Simulation summary

formula; symmetry; system; functional; result; expt.
NbP4O12; C2/c; -; r2SCAN meta-GGA; "rms displacement u_rms of Nb along [100] at T = 298 K 0.066 Å; RMS atomic displacement (Nb, b axis, 298 K) 0.073 Å; rms displacement of Nb along c at 298 K 0.082 Å; rms displacement u_rms of P along [100] at T = 298 K 0.082 Å; RMS atomic displacement (P, b axis, 298 K) 0.078 Å; rms displacement of P along c at 298 K 0.094 Å"; -
Sn(101) contact to ZrS2 monolayer; -; -; r2SCAN+rVV10; "rigid work of separation 0.476 J m-2; sheet-to-surface distance 2.77 Å; work function Φ of the contact 4.29 eV; shift of the vacuum level caused by the 2D overlayer 1.00 eV"; -
VSnS2Se2; P2/m; 2D form, N = 2 layers; r2SCAN+D3(BJ); cleavage energy 0.4 J m-2; -
BaAgF6; P-1; -; r2SCAN shifted to the HSE06 gap; "calculated absorption onset relative to the band gap 0.07 eV; direct absorption edge (α = 10 μm⁻¹) 2.60 eV; 589 nm absorption coefficient due to k-conserving transitions 0.00 per μm; photovoltaic efficiency limit of a 0.5 μm film from direct optical transitions 9.7 %"; -
C38-type MnAlGe; -; ε_[100] = +1%, uniaxial; PET-OMat-S (machine-learned potential); mean atomic volume 15 A^3/atom; unstrained MnAlGe (P4/nmm): volume 15.15 Å³/atom (diffraction)
half-Heusler MgAuSn; -; -; r2SCAN, from the optical spectrum; Drude plasma frequency 6.78 eV; -
Cs4BiCu6SbF22; Cm; -; HSE06 hybrid DFT; formation energy from the elements -2.3 eV per atom; -
FeCo; R-3m; double counting: fixed, bands: pbesol, kelvin: 600; PBEsol+DMFT at 600 K with a fixed double counting, paramagnetic; "gap in the paramagnetic DMFT spectral function 0.0 eV; largest persistent on-site moment along one axis in the paramagnetic DMFT solution 1.95 μ_B; largest DMFT instantaneous local moment m_inst along the spin quantisation axis 2.46 μ_B"; FeCo (phase not stated): band gap 0 eV (metallic, no gap)